Computed values

Formula; Space group; Theory; Remark; Result; lab value
Lu3ScO6; R-3; DFT-r2SCAN; -; "highest mode slope 5.0 cm-1/GPa; highest mode Gruneisen parameter 1.26; least Gruneisen parameter of modes from 50 cm-1 -0.3; bulk modulus 167 GPa"; -
ordered MoSe0.5S1.5; P-6m2; r2SCAN+rVV10; -; "highest mode slope 3.1 cm-1/GPa; highest mode Gruneisen parameter 0.27; least Gruneisen parameter of modes from 50 cm-1 0.17; bulk modulus 40 GPa"; -
YBCO (Ba2YCu3O7); -; DFT-r2SCAN; -; "highest mode slope 7.0 cm-1/GPa; highest mode Gruneisen parameter 1.48; least Gruneisen parameter of modes from 50 cm-1 0.91; bulk modulus 121 GPa"; bulk modulus 106 GPa (powder, 0 K, ultrasonic pulse-echo)
10H-ZnS; P6_3mc; DFT-r2SCAN; -; "highest mode slope 4.8 cm-1/GPa; highest mode Gruneisen parameter 1.11; least Gruneisen parameter of modes from 50 cm-1 -1.1; bulk modulus 78 GPa"; ZnS (4-coordinated): bulk modulus 75 GPa
ordered In0.5Ga1.5O3; Cm; DFT-r2SCAN; -; "highest mode slope 3.7 cm-1/GPa; highest mode Gruneisen parameter 0.41; bulk modulus 86 GPa"; -
CaFe2P2; I4/mmm; DFT-r2SCAN; In frozen waves, with the same functional and other k-points, the mode nearest to the one at 183 cm⁻¹ lies at 165, so that frequency is doubtful; "highest mode slope 6.7 cm-1/GPa; highest mode Gruneisen parameter 0.93; least Gruneisen parameter of modes from 50 cm-1 0.37; bulk modulus 51 GPa"; -
BaNi2Si2; Cmcm; DFT-r2SCAN; -; "highest mode slope 4.4 cm-1/GPa; highest mode Gruneisen parameter 0.70; least Gruneisen parameter of modes from 50 cm-1 0.68; bulk modulus 66 GPa"; -
Ba2Mn2O5; Pbam; r2SCAN+U; -; "highest mode slope 6.6 cm-1/GPa; highest mode Gruneisen parameter 1.26; least Gruneisen parameter of modes from 50 cm-1 0.6; bulk modulus 117 GPa"; -
Zr5Sn3Si; P6_3/mcm; DFT-r2SCAN; -; "highest mode slope 3.4 cm-1/GPa; highest mode Gruneisen parameter 1.07; least Gruneisen parameter of modes from 50 cm-1 0.9; bulk modulus 116 GPa"; -
NbVP; Pnma; DFT-r2SCAN; -; "highest mode slope 3.3 cm-1/GPa; highest mode Gruneisen parameter 1.66; least Gruneisen parameter of modes from 50 cm-1 1.61; bulk modulus 226 GPa"; -
YMn2Si2; I4/mmm; DFT-r2SCAN; -; "highest mode slope 4.4 cm-1/GPa; highest mode Gruneisen parameter 1.50; least Gruneisen parameter of modes from 50 cm-1 1.18; bulk modulus 128 GPa"; -
ZrTi3N; Pm-3m; DFT-r2SCAN; -; "highest mode slope 7.4 cm-1/GPa; highest mode Gruneisen parameter 2.20; least Gruneisen parameter of modes from 50 cm-1 0.8; bulk modulus 152 GPa"; -
ZrRuIrGa; F-43m; DFT-r2SCAN; -; "highest mode slope 1.9 cm-1/GPa; highest mode Gruneisen parameter 1.86; least Gruneisen parameter of modes from 50 cm-1 1.86; bulk modulus 221 GPa"; -
Hf5Sn4; P6_3/mcm; DFT-r2SCAN; -; "highest mode slope 3.1 cm-1/GPa; highest mode Gruneisen parameter 1.60; least Gruneisen parameter of modes from 50 cm-1 1.0; bulk modulus 119 GPa"; -
alpha′-Ag3In; Pm-3m; DFT-r2SCAN; -; "highest mode slope 4.6 cm-1/GPa; highest mode Gruneisen parameter 2.80; least Gruneisen parameter of modes from 50 cm-1 2.8; bulk modulus 91 GPa"; -
cubic V3Si; -; DFT-r2SCAN; -; "highest mode slope 3.5 cm-1/GPa; highest mode Gruneisen parameter 2.05; least Gruneisen parameter of modes from 50 cm-1 1.16; bulk modulus 205 GPa"; bulk modulus 176.37 GPa (298 K, adiabatic)
Ba3Lu4O9; R32; DFT-r2SCAN; -; "highest mode slope 7.7 cm-1/GPa; highest mode Gruneisen parameter 1.31; least Gruneisen parameter of modes from 50 cm-1 0.43; bulk modulus 118 GPa"; -
Fe3Co; Cmmm; DFT-r2SCAN; -; "highest mode slope 2.7 cm-1/GPa; highest mode Gruneisen parameter 1.66; least Gruneisen parameter of modes from 50 cm-1 1.46; bulk modulus 196 GPa"; -
B2 RhZn; -; DFT-r2SCAN; -; "highest mode slope 2.6 cm-1/GPa; highest mode Gruneisen parameter 2.23; least Gruneisen parameter of modes from 50 cm-1 2.23; bulk modulus 195 GPa"; -
double perovskite Sr2InSbO6; -; DFT-r2SCAN; -; "highest mode slope 7.3 cm-1/GPa; highest mode Gruneisen parameter 1.52; least Gruneisen parameter of modes from 50 cm-1 0.77; bulk modulus 153 GPa"; -
CaPdSi; P2_1/c; DFT-r2SCAN; -; "highest mode slope 3.3 cm-1/GPa; highest mode Gruneisen parameter 0.56; least Gruneisen parameter of modes from 50 cm-1 -0.6; bulk modulus 65 GPa"; -
Li2O2; C2/m; DFT-r2SCAN; -; "highest mode slope 6.2 cm-1/GPa; highest mode Gruneisen parameter 0.51; least Gruneisen parameter of modes from 50 cm-1 -0.67; bulk modulus 73 GPa"; Li2O2 (P63/mmc): bulk modulus 94.77 GPa (powder, synchrotron XRD in a diamond anvil cell to 57 GPa)
β-ZnP2; P21/c; DFT-r2SCAN; -; "highest mode slope 5.4 cm-1/GPa; highest mode Gruneisen parameter 0.87; least Gruneisen parameter of modes from 50 cm-1 -0.9; bulk modulus 76 GPa"; bulk modulus 64.5 GPa (single crystal, ultrasonic velocities)
ThIr3B2; P6/mmm; DFT-r2SCAN; -; "highest mode slope 5.4 cm-1/GPa; highest mode Gruneisen parameter 2.50; least Gruneisen parameter of modes from 50 cm-1 1.43; bulk modulus 267 GPa"; -
C6H8MnO4S2; P2_12_12; r2SCAN+rVV10; -; "highest mode slope 9.4 cm-1/GPa; highest mode Gruneisen parameter 0.06; least Gruneisen parameter of modes from 50 cm-1 -0.04; bulk modulus 21 GPa"; -
Sc2GeO5; C2/c; DFT-r2SCAN; -; "highest mode slope 4.6 cm-1/GPa; highest mode Gruneisen parameter 0.68; bulk modulus 125 GPa"; -
Sc2(CN2)3; R-3c; DFT-r2SCAN; -; "highest mode slope 9.4 cm-1/GPa; highest mode Gruneisen parameter 0.30; least Gruneisen parameter of modes from 50 cm-1 -4.9; bulk modulus 72 GPa"; -
Zr6O; P-31m; DFT-r2SCAN; -; "highest mode slope 5.8 cm-1/GPa; highest mode Gruneisen parameter 1.69; least Gruneisen parameter of modes from 50 cm-1 0.3; bulk modulus 116 GPa"; -